Computed values

Ga₂SeS (space group P3m1, #156), 2D form, 3 layers | PBE+D3(BJ) | cleavage energy: 0.31 J/m^2
BaWON2 (space group Pc) | r2SCAN meta-GGA | mass per unit volume: 8.40 g/cm³ | cohesive energy of the solid: 6.04 eV/atom
CuSrI₃ (space group I4̄m2, #119) | HSE06 hybrid DFT | cell volume per atom: 39.8 Å³/atom
K2InH2(BH4) (space group P21/m) | r2SCANh | net magnetization: 0.00 Bohr magnetons per atom
rhombohedral NaN₃ | GGA-PBEsol | cell length a: 3.637 Å | c: 15.26 Å | mass per unit volume: 1.853 g/cm³ | mean nearest-neighbor separation: 1.513 Å | shortest N–X distance (X in the first shell): 1.183 Å | maximum distance from N to its first-shell neighbors: 1.183 Å [expt.: a = 3.646, c = 15.214 Å (F5_1, trigonal), density 1.846 g/cm³ (F5_1, trigonal)]
HfVO4 (space group P21/c), (001) surface, 15.3 Å film | GGA-PBEsol | net magnetization: 0.17 Bohr magnetons per atom
Mg2TaN3 (space group Cmc21) | r2SCAN meta-GGA | mass per unit volume: 5.70 g/cm³ | cohesive energy of the solid: 5.56 eV/atom
C (space group Fd3̄m, #227), +0.8% uniaxial strain along [001] | GLLB-SC | conduction-band effective mass: 0.38 m_0 [expt.: unstrained C (diamond, Fd-3m): electron mass 0.386 m_e (single crystal, conductivity, time-resolved cyclotron resonance)]
InZn₂NaSe₄ (space group I4̄, #82) | r2SCAN meta-GGA | mass per unit volume: 4.64 g/cm³ | cohesive energy of the solid: 2.95 eV/atom
In2PSb (space group P3m1), neutral In vacancy (next to 3 P and 1 Sb), 36-atom cell | GGA-PBE | mean radial displacement of the defect's first coordination shell (positive outward): -0.204 Å | largest displacement of a host atom: 0.529 Å
ReMoCsO₇ (space group R3, #146) | HSE06 hybrid DFT | calculated band-gap energy: 4.74 eV
CaCo3B2 (space group P6/mmm) | GGA-PBE | formation energy per atom: -0.31 eV/atom
Ba4Se3S (space group Pm-3m) | GGA-PBEsol | vL (polycrystal): 3.853 km/s | polycrystalline transverse sound velocity: 2.186 km/s | elastic Debye temperature θD: 222.4 K
YN, thin (001)-oriented layer, about 7 Å thick, with Sc for the outermost Y | HSE03 | ionization energy: 4.25 eV
GaZrRh₂ (space group I4/mmm, #139) | r2SCAN meta-GGA | mass per unit volume: 9.81 g/cm³ | DOS at EF: 0.26 per eV per atom
ZnCdO₂ (space group I4̄2d, #122) | r2SCAN meta-GGA | conduction-band effective mass: 0.11 m_0
ZnBeSTe (space group Cm, #8) | PW91 | calculated band-gap energy: 1.76 eV
BaRb₂Br₄ (space group I4̄2d, #122) | r2SCAN+rVV10 | cell volume per atom: 35.1 Å³/atom
Ir₂BaP₂ (space group I4/mmm, #139), compare: structure | RPBE against the same structure | DFT-RPBE total energy minus that of the lower structure reported for this attempt: 30 meV per atom
rock-salt TiN (space group Fm-3m), +2.4% uniaxial strain along [111] | r2SCAN meta-GGA | cell volume per atom: 9.6 Å³/atom [expt.: unstrained TiN (Fm-3m): volume 9.51 Å³/atom (diffraction)]
WVC2 (space group Pmm2) | GGA-PBEsol | incompressibility: 346 GPa
NbSeI3 (space group P2/c) | HSE06 hybrid DFT | calculated minimum vertical gap between the valence and conduction bands: 1.61 eV
OsGd₂O₇ (space group Cmcm, #63) | r2SCAN meta-GGA | maximum local magnetic moment: 6.86 μ_B | net magnetization: 0.00 T | E(lowest non-FM order) − E(FM): -4 meV per magnetic atom
HGaO₂ (space group Pnnm, #58), on the lattice of HAlO2 | DFT-LDA | calculated min. direct gap: 5.069 eV [expt.: HGaO2 (Pnma): band gap 4.9 eV (nanostructure, UV-vis absorption)]
Rb₅H₄Cl (space group P4/m, #83) | r2SCAN+rVV10 | cell volume per atom: 24.1 Å³/atom
NaAlSi (space group P4/nmm), -1% biaxial strain in the (001) plane | GGA-PBEsol | perpendicular strain ε⊥ along the (001) normal: 0.575 %
Li10Hf2MoN8 (space group P21) | r2SCAN meta-GGA | mass per unit volume: 5.07 g/cm³ | energy above the lowest-energy combination of other phases: 44 meV per atom
Hg₂AsCl (space group P2/m, #10) | r2SCAN+D4 | mass per unit volume: 7.58 g/cm³ | energy above the lowest-energy combination of other phases: 13 meV per atom
double perovskite NbSmSr₂O₆ | r2SCAN meta-GGA (remark: 4f moments left out) | net magnetization: 0.00 Bohr magnetons per atom
OsSBr₉ (space group P1, #1) | r2SCAN+rVV10 | mass per unit volume: 4.45 g/cm³ | cohesive energy of the solid: 2.38 eV/atom
GaTi₂ (space group P6₃/mmc, #194), -4.5% biaxial strain in the (0001) plane, other dimensions held | GGA-PBEsol | phonon resistivity ρph perpendicular to c at T = 300 K: 50.56 uOhm cm | ρc (phonon-limited, 300 K): 30.46 uOhm cm | total EPC strength λ: 0.485 | mean free path of electrons at 300 K: 2.805 nm
cubic CdSe (space group F4̄3m, #216), +1% biaxial strain in the (001) plane | PET-OMAD-S (machine-learned potential) | energy relative to the unstrained structure: 0.684 meV per atom | average in-plane stress (tensile positive): 0.392 GPa